NbPt3 [Pm-3m] | PBEsol+DMFT | γel 17.696 mJ/(mol K²)
CaAg2S2 [P-3m1] | r²SCAN | vibrational entropy at 50 K 32.5 J/(mol K) | vibrational entropy at 100 K 79.0 J/(mol K) | vibrational entropy at 200 K 148.0 J/(mol K) | vibrational entropy at 298 K 194.0 J/(mol K) | vibrational entropy at 600 K 279.0 J/(mol K) | vibrational entropy at 1000 K 342.0 J/(mol K)
trigonal WV2S2Se4 [P3m1] | PBEsol+DMFT | γel 27.855 mJ/(mol K²)
hexagonal TiCo5 [P-62m] | PBEsol+DMFT | γel 54.264 mJ/(mol K²)
monoclinic YScO2Te [P21/m] | r²SCAN | heat capacity at constant volume (50 K) 24.5 J/(mol K) | heat capacity at constant volume (100 K) 54.0 J/(mol K) | heat capacity at constant volume (200 K) 89.0 J/(mol K) | heat capacity at constant volume (298 K) 104.5 J/(mol K) | heat capacity at constant volume (600 K) 119.0 J/(mol K) | heat capacity at constant volume (1000 K) 122.5 J/(mol K)
hexagonal Ti2Co3Si [P63/mmc] | r²SCAN | E_hull 94 meV/atom | energy of cohesion 5.20 eV/atom | DOS at EF 0.89 per eV per atom | bare electronic specific heat coefficient γ 12.60 mJ/(mol K²) | ρ 6.90 g/cm^3
orthorhombic YPdZn [Cmcm] | r²SCAN | E_hull 20 meV/atom | energy of cohesion 3.98 eV/atom | DOS at EF 0.50 per eV per atom | bare electronic specific heat coefficient γ 3.57 mJ/(mol K²) | ρ 7.44 g/cm^3
Cr4N [Cmmm], at 7.5 GPa | PBEsol+DMFT | γel 19.325 mJ/(mol K²)
orthorhombic Sc3S [Cmcm] | r²SCAN | E_hull 71 meV/atom | energy of cohesion 4.75 eV/atom | DOS at EF 0.69 per eV per atom | bare electronic specific heat coefficient γ 6.48 mJ/(mol K²) | ρ 3.47 g/cm^3
2H-AgCoO2 | r2SCAN, quasi-harmonic to first order, at constant pressure, with the electrons' part, if any | r2SCAN isobaric heat capacity at 300 K 74.4 J/(mol K)
monoclinic Tm(SeO3)F [P21/c] | r²SCAN | heat capacity at constant volume (50 K) 23.4 J/(mol K) | heat capacity at constant volume (100 K) 56.4 J/(mol K) | heat capacity at constant volume (200 K) 96.6 J/(mol K) | heat capacity at constant volume (298 K) 117.0 J/(mol K) | heat capacity at constant volume (600 K) 139.2 J/(mol K) | heat capacity at constant volume (1000 K) 145.8 J/(mol K)
monoclinic Co3Se4O10Cl2 [C2/m] | r2SCAN+U | vibrational entropy at 50 K 48 J/(mol K) | vibrational entropy at 100 K 144 J/(mol K) | vibrational entropy at 200 K 323 J/(mol K) | vibrational entropy at 298 K 462 J/(mol K) | vibrational entropy at 600 K 752 J/(mol K) | vibrational entropy at 1000 K 982 J/(mol K)
Zr2VN3 [Amm2] | PBEsol+DMFT | γel 10.782 mJ/(mol K²)
tetragonal YBi2Cu2O4Se2 [I4/mmm] | r2SCAN+rVV10 | E_hull 0.0 meV/atom | energy of cohesion 4.72 eV/atom | DOS at EF 0.20 per eV per atom | bare electronic specific heat coefficient γ 5.2 mJ/(mol K²) | ρ 7.80 g/cm^3 | formation energy per atom including spin-orbit coupling -1.503 eV/atom; vs experimental value: Sommerfeld coefficient 3.6 mJ/(mol K²) (in a sample slightly short of selenium, at a low temperature, from the heat capacity, on a polycrystal)
glassy O0.6Li0.2Nb0.2 | r2SCAN+rVV10 (remark: a learned potential made the glass) | vibrational entropy S_vib at 300 K 2.25 k_B per atom | zero-point energy 71.9 meV/atom
tetragonal Cu2CrS4 [I-42m] | r2SCAN+rVV10 | vibrational entropy at 50 K 21.0 J/(mol K) | vibrational entropy at 100 K 59.5 J/(mol K) | vibrational entropy at 200 K 133.0 J/(mol K) | vibrational entropy at 298 K 189.7 J/(mol K) | vibrational entropy at 600 K 302.4 J/(mol K) | vibrational entropy at 1000 K 389.9 J/(mol K)
tetragonal LaMn2C2 [I4/mmm] | r²SCAN | E_hull 62 meV/atom | energy of cohesion 5.31 eV/atom | DOS at EF 0.47 per eV per atom | bare electronic specific heat coefficient γ 5.55 mJ/(mol K²) | ρ 6.99 g/cm^3
Y4Pt5Cu [C2/m] | r²SCAN | E_hull 4 meV/atom | energy of cohesion 6.05 eV/atom | DOS at EF 0.40 per eV per atom | bare electronic specific heat coefficient γ 9.5 mJ/(mol K²) | ρ 11.48 g/cm^3 | formation energy per atom including spin-orbit coupling -1.139 eV/atom
Rh2MnAl [Fm-3m] | r²SCAN | heat capacity at constant volume (50 K) 16.8 J/(mol K) | heat capacity at constant volume (100 K) 51.2 J/(mol K) | heat capacity at constant volume (200 K) 82.0 J/(mol K) | heat capacity at constant volume (298 K) 90.8 J/(mol K) | heat capacity at constant volume (600 K) 97.6 J/(mol K) | heat capacity at constant volume (1000 K) 98.8 J/(mol K)
mullite-type Bi2Al4O9 | r²SCAN | vibrational entropy at 50 K 18 J/(mol K) | vibrational entropy at 100 K 60 J/(mol K) | vibrational entropy at 200 K 156 J/(mol K) | vibrational entropy at 298 K 248 J/(mol K) | vibrational entropy at 600 K 462 J/(mol K) | vibrational entropy at 1000 K 640 J/(mol K)
tetragonal Zr2SiGeO8 [I-4m2] | PET-OMAD-S (machine-learned potential) | average linear CTE at 300 K 3.003 10⁻⁶/K | mean Gruneisen parameter ⟨γ⟩ (300 K) 0.704 | constant-pressure heat capacity at 300 K 212.2 J/(mol K) | entropy at 298.15 K 193.3 J/(mol K)
cubic Ti6PdGaN2 [Fm-3m] | r²SCAN | E_hull 37 meV/atom | energy of cohesion 5.57 eV/atom | DOS at EF 0.77 per eV per atom | bare electronic specific heat coefficient γ 18.2 mJ/(mol K²) | ρ 5.95 g/cm^3
cubic MnNiRuSn [F-43m] | r²SCAN | E_hull 23 meV/atom | energy of cohesion 4.57 eV/atom | DOS at EF 0.27 per eV per atom | bare electronic specific heat coefficient γ 2.52 mJ/(mol K²) | ρ 9.53 g/cm^3 | formation energy per atom including spin-orbit coupling -0.212 eV/atom
hexagonal CeAuSi [P-6m2] | r²SCAN | E_hull 16 meV/atom | energy of cohesion 4.88 eV/atom | DOS at EF 0.67 per eV per atom | bare electronic specific heat coefficient γ 4.74 mJ/(mol K²) | ρ 8.92 g/cm^3
Pt2Al3 in which tin replaces 1 of 12 aluminum atoms | r²SCAN | volume change relative to the constituent elements 0.367 % | formation energy (E_form) -1.017 eV/atom | energy relative to competing phases 0.026 eV/atom
rhombohedral ZrTiC2 [R-3m] | r2SCAN+DMFT at 600 K with a fixed double counting | magnetic-ion contribution to the states at the poorer edge of the DMFT gap (0 if there is no gap or a wide band sets it) 0.00 % | electronic heat capacity coefficient by DMFT 1.28 mJ/(mol K²)
rhombohedral HgCdTeSe [R3m], element: Hg | r2SCAN+rVV10, harmonic, at constant volume | r2SCAN harmonic phonon heat capacity at 298 K 97.2 J/(mol K)
orthorhombic Ti6Fe24AlSi17 [Immm] | r2SCAN, harmonic | band-edge frequency ratio f_upper/f_lower of the first phononic bandgap calculated with r2SCAN (1 if no gap exists) 1 | vibrational zero-point energy at the r²SCAN level 57.2 meV/atom | S_vib(298 K, r2SCAN) 878 J/(mol K)
NiSb intermetallic | r²SCAN | volume change relative to the constituent elements -18.71 % | formation energy (E_form) -49.20 kJ/mol | energy relative to competing phases -17.42 kJ/mol
Fe3Sn2 with Pt substituted for 5 of the 12 Fe atoms and Ga for 3 of the 8 Sn atoms | r²SCAN (remark: it fails the test of stability) | volume change relative to the constituent elements -3.69 % | formation energy (E_form) -0.2488 eV/atom | energy relative to competing phases 0.1585 eV/atom
monoclinic KMnF4 [P21/c] | r2SCAN+U | vibrational entropy at 50 K 14.4 J/(mol K) | vibrational entropy at 100 K 48.6 J/(mol K) | vibrational entropy at 200 K 112.8 J/(mol K) | vibrational entropy at 298 K 160.8 J/(mol K) | vibrational entropy at 600 K 256.2 J/(mol K) | vibrational entropy at 1000 K 330.6 J/(mol K)
orthorhombic Sc3InO [Pmmm] | r²SCAN | E_hull 71 meV/atom | energy of cohesion 5.00 eV/atom | DOS at EF 0.58 per eV per atom | bare electronic specific heat coefficient γ 6.80 mJ/(mol K²) | ρ 4.90 g/cm^3